Calculated properties

| formula | space group | system | functional | remark | result | expt. |
|---|---|---|---|---|---|---|
| TaWSi4 | P4/mmm | - | RPBE | - | DOS near EF (about ±0.2 eV) 0.219 states/eV per atom | - |
| CsPd3PbS2 | R-3m, No. 166 | - | DFT-r2SCAN | - | volume 28.1 A^3/atom | - |
| monoclinic AlNbO4 | - | - | r2SCAN+U, scaled to measurement | - | r2SCAN+U photon energy of the ²E_g → ⁴A_2g line of tetravalent manganese 1.85 eV | - |
| Sr2ZnN2 | I4/mmm, No. 139 | +0.75% biaxial strain in the (001) plane | PET-MAD-S 1.6 (machine-learned potential) | - | average lattice thermal conductivity at 300 K 5.000 W/mK; lattice thermal conductivity perpendicular to the c axis at 300 K 4.728 W/mK; lattice thermal conductivity in the c direction at 300 K 5.543 W/mK; orientation-averaged phonon thermal conductivity at 300 K for isotopically pure material 5.102 W/mK | - |
| AgPtO3 | Fd-3m | - | DFT-r2SCAN | - | density ρ 9.22 g cm⁻³; energy of cohesion 3.84 eV per atom; DOS at EF 0.54 per eV per atom | - |
| SrOsSi | P4/nmm, No. 129 | - | r2SCAN+rVV10 | - | energy relative to competing phases 28 meV/atom; DOS at EF 0.35 per eV per atom | - |
| Ti2MoAl5 | P4/mmm, No. 123 | - | RPBE | - | calculated Eg 0.00 eV | - |
| KO3Br | R3m, No. 160 | - | DFT-r2SCAN | doubtful | c 8.195 Å | a = 6.01, c = 8.162 Å (295 K, powder X-ray diffraction) |
| YCd2 | P6/mmm, No. 191 | - | DFT-r2SCAN | - | volume 24.3 A^3/atom | YCd2 (P-3m1): volume 24.09 Å³/atom (diffraction) |
| Tl2Hf3Se4Br6 | P-3, No. 147 | - | r2SCAN+rVV10 | - | volume 29.2 A^3/atom | - |
| NdTmSbTe3 | Pmm2 | - | r2SCAN+rVV10 | - | heat of formation -1.35 eV per atom | - |
| InGeTe | P-3m1, No. 164 | temperature: 600 | a constant relaxation time in r2SCAN with spin-orbit coupling | - | intrinsic (undoped) thermoelectric power at 600 K -49 μV/K | - |
| MgGaAlSe4 | I-4 | - | r2SCAN+rVV10 | - | density ρ 4.13 g cm⁻³; energy relative to competing phases 1 meV/atom; energy of cohesion 3.81 eV per atom | - |
| SmTeF | P4/nmm, No. 129 | - | r2SCAN+rVV10 | - | density ρ 7.71 g cm⁻³ | - |
| delta-TiH2 | Fm-3m | +2% biaxial strain in the (001) plane | DFT-PBEsol | - | e-ph resistivity at 300 K (I ∥ ab) 32.72 micro-ohm cm; phonon-limited resistivity along the c axis at 300 K 31.70 micro-ohm cm; λe-ph 0.336; electron mean free path λ (300 K) 5.383 nm | unstrained TiH2 (Fm-3m): resistivity 71 μΩ cm (polycrystal, 298 K, AC impedance at 10 Hz) |
| NbGa3 | I4/mmm | - | DFT-PBEsol | - | unit-cell parameter a 3.773 Å; c 8.677 Å; density ρ 8.120 g cm⁻³; mean NN distance 2.668 Å | a = 3.79, c = 8.731 Å (D022) |
| fluorite CaF2 | - | - | r2SCAN+rVV10 | - | volume 13.2 A^3/atom | volume 13.59 Å³/atom (298 K, diffraction) |
| Pd2ZrGa | Fm-3m | - | DFT-r2SCAN | - | heat of formation -0.75 eV per atom | - |
| YOI | P4/nmm | sheet, 3 layers | DFT (LDA) | - | cleavage energy Ecl 0.18 J/m² | - |
| Bi2IBr | C2/m, No. 12 | - | r2SCAN+D3 | - | density ρ 6.92 g cm⁻³ | - |
| TlBiPo2 | Fd-3m | - | r2SCAN+rVV10 | - | heat of formation -0.22 eV per atom | - |
| TlLuSe2 | R-3m, No. 166 | - | DFT-HSE06 | - | calculated Eg 1.48 eV | - |
| ZrTaSe4 | P2/m | - | r2SCAN+rVV10 | - | heat of formation -1.22 eV per atom | - |
| MgGeAs2 | R-3m, No. 166 | - | DFT-r2SCAN | - | volume 19.9 A^3/atom | - |